First-principles data

Crystal, Symmetry, Case, Method, Remark, Result, measured
SrHF, P-62m, -, HSE06, -, calculated Eg^dir 4.92 eV, -
Zn2(NH2)As, Cmcm, -, r²SCAN, -, calculated density 4.44 g cm⁻³; atomisation energy per atom 2.78 eV/atom, -
rock-salt LaSe, Fm-3m, -, "phonons alone in r²SCAN, at 300 K", -, 300 K mean free path of conduction electrons 5.8 nm, -
KCu2NbS4, Ama2, -, r²SCAN+rVV10, -, calculated density 3.53 g cm⁻³; signed distance to the hull of all other phases (positive above) -10 meV/atom; atomisation energy per atom 4.51 eV/atom, -
ordered Cd0.75Zn0.25Se, P3m1, "(11-20) facet, 4.2 Å film", GGA-PBEsol, -, VBM depth below vacuum 5.94 eV, -
ilmenite MgSnO3, -, -, HSE06@PBE, -, calculated direct band gap 4.583 eV, -
hcp Ba, P63/mmc, -, GGA-PBEsol, -, mean atomic volume 57.9 A^3/atom, "Ba (Im-3m): volume = 63.44 Å³/atom (300 K, diffraction)"
Pt2HgPb3, P-6m2, -, GGA-PBE, -, net magnetic moment μ 0.00 Bohr magnetons per atom, -
FeVO3, R-3, -, r²SCANh, -, "energy gap at the r²SCANh level 1.02 eV; ΔEg (smallest vertical gap minus band gap, r²SCANh) 0.23 eV", -
Gd6PdGa3, Immm, -, the learned potential PET-OMATPES (at r²SCAN's structures), -, E_f (MLIP) -0.589 eV/atom; MLIP-predicted E(compound) − E(mixture of competing compositions) 12 meV/atom; MLIP pressure at the DFT cell 0.0 GPa, -
"GaAs:Zn (N_Zn = 10^19.12 cm⁻³, T_growth = 1000 °C, anion share = 0.48)", -, -, r²SCAN, -, common logarithm of the number of holes per cubic centimeter 19.12; log10 of the compensating charge density in cm⁻³ 13.71; log10 of the solubility limit in cm⁻³ 20.75; dopant chemical potential relative to saturation -0.936 eV, -
hexagonal Mn2P, -, -, r²SCAN, the magnetic order is undecided, highest magnetic moment on any atom 3.47 Bohr magnetons; net magnetization 1.29 T; abs(P(EF)) 33 %; min(E_non-FM) − EFM -26 meV per magnetic atom, "ordered moment = 1.68 μB (hexagonal, for Mn, 4.2 K, Mn II site)"
HfTaC2, P4/mmm, 1 + 1 superlattice, GGA-PBEsol, -, orientation-averaged ρλ product 9.769 10⁻¹⁶ Ω m²; in-plane ρ0 × λ (⊥ c) 10.19 10⁻¹⁶ Ω m²; ρ0λ along c 9.018 10⁻¹⁶ Ω m²; Poisson's ratio (Voigt–Reuss–Hill average) 0.208; longitudinal wave velocity of the polycrystalline aggregate 6.496 km/s; transverse sound velocity vt of the polycrystalline aggregate 3.945 km/s, -
LaPtIn, Pnma, -, GGA-PBE, -, formation energy -0.96 eV/atom, -
tetragonal RbCrF3 perovskite, -, -, r²SCAN+U, -, calculated density 4.21 g cm⁻³, -
Cs2ThI3Cl3, R3, -, r²SCAN, -, net magnetic moment μ 0.00 Bohr magnetons per atom, -
BaAuSn3, I4mm, -, r²SCAN, -, formation energy -0.56 eV/atom, -
MnCuSn, P4/nmm, -, r²SCAN, -, highest magnetic moment on any atom 4.04 Bohr magnetons; net magnetization 0.91 T; abs(P(EF)) 13 %; min(E_non-FM) − EFM 39.5 meV per magnetic atom, -
GaBP2, R3m, -, PBE+D3(BJ), without LO-TO splitting, highest phonon wavenumber at q = 0 (without LO–TO splitting) 728 cm⁻¹, -
Gd2MgTe4, P-3m1, -, r²SCAN, -, formation energy -1.44 eV/atom, -
Ba3O(OH)4, P-3m1, -, optB86b-vdW, -, calculated density 4.17 g cm⁻³; signed distance to the hull of all other phases (positive above) 67 meV/atom, -
alpha-SnO, P4/nmm, "sheet, 1 layer", PBE+D3(BJ), -, cleavage energy 0.55 J/m2, -
B2 TaMo, -, -, GGA-PBE, -, average DOS within approximately ±0.2 eV of the Fermi level 0.632 states/eV per atom; average band velocity magnitude at EF 7.493 10⁵ m/s, -
Tl3CrF6, Fm-3m, -, r²SCAN+U, -, calculated density 7.11 g cm⁻³, -